CaMg3In2 [C2/m]
functional: DFT (r2SCAN)
unscreened plasma energy of free electrons: 3.99 eV
least unscreened plasma energy over polarisations: 3.06 eV
lowest plasmon: 11.24 eV
plasmonic quality −ε1/ε2 at 633 nm: 0.53
sunlight absorbed by an opaque piece: 30 %
daylight through a 10 nm film: 18 %

Y6TeO12 [R-3]
functional: hybrid DFT (HSE06)
lowest optical phonon at the zone centre (negative if imaginary): 117.9 cm⁻¹

Sr2CdRhO6 [P2_1/c]
functional: r2SCAN shifted to the HSE06 gap
refractive index at long wavelengths: 2.86
electronic permittivity: 8.16
refractive index at 589 nm: 2.80
birefringence at long wavelengths: 0.036
birefringence at 589 nm: 0.398
onset of direct absorption at 1 per μm: 1.60 eV

Mg3Sb2 [P-3m1], Te on Sb's site
functional: hybrid DFT (HSE06)
transition level above valence band (+1/0): 0.62 eV
transition level below conduction band (+1/0): 0.00 eV

W3MoSe8 [P-6m2], neutral vacancy on the Se sublattice, 2h (1/3, 2/3, z) site with z = 0.44, under selenium-rich conditions
functional: r2SCAN+rVV10
unrelaxed formation energy: 3.25 eV
change of net moment: 0.0 μB

Rb2GeF6 [P-3m1]
functional: r2SCAN shifted to the HSE06 gap
refractive index at 589 nm (across c): 1.45
refractive index at 589 nm (along c): 1.44
experimental value: Rb2GeF6 (phase not stated): refractive index 1.3898 (at 589 nm, least principal value), refractive index 1.3961 (at 589 nm, middle principal value)

GaAl2Sb3 [I-4m2]
functional: evGW@r2SCAN
remark: doubtful: the pseudopotential, basis or grid may have caused an error
calculated smallest direct gap: 1.548 eV

Li2Co(SO4)2 [P2_1/c], at 600 kelvin
functional: r2SCAN+U
frequency below which heat is carried in 100 nm grains (50%): 67 cm-1
frequency below which heat is carried in 100 nm grains (90%): 193 cm-1

Hg4P2Se3 [P222_1]
functional: hybrid DFT (HSE06)
calculated least direct gap: 1.13 eV
calculated band gap with spin-orbit coupling: 1.10 eV

Sr4GeN4 [C2/c]
functional: DFT (r2SCAN)
net magnetic moment: 0.0 μB per atom

Bi2Se3 [Pnma]
functional: r2SCAN+rVV10
exfoliation energy: 24.8 meV/Å²
exfoliation energy: 118 meV/atom
exfoliation energy without relaxing the layer: 37.2 meV/Å²

In4AlP4As [Imm2], +3% isotropic strain within the (010) plane
functional: PET-OMAD-S (machine-learned potential)
lowest optical phonon at the zone centre (negative if imaginary): 49.83 cm⁻¹

SrCuSb [I4_1md]
functional: hybrid DFT (HSE06)
calculated least direct gap: 0.60 eV
calculated band gap with spin-orbit coupling: 0.23 eV
calculated least direct gap with spin-orbit coupling: 0.59 eV

Na3AuO [Pm-3m], +2% isotropic strain within the (001) plane
functional: DFT (PBEsol)
lowest optical phonon at the zone centre (negative if imaginary): 73.39 cm⁻¹

alpha-WB [I4_1/amd]
functional: DFT (r2SCAN)
bulk modulus: 362 GPa
experimental value: bulk modulus 381 GPa (powder, radial X-ray diffraction in a diamond anvil cell to 36 GPa)

CaNi9Zn2 [P4/mbm]
functional: DFT (r2SCAN)
states at the Fermi level per eV per atom of its element (Ca 3d): 0.18
states at the Fermi level per eV per atom of its element (Ni 3d): 0.63
states at the Fermi level per eV per atom of its element (Zn 3d): 0.009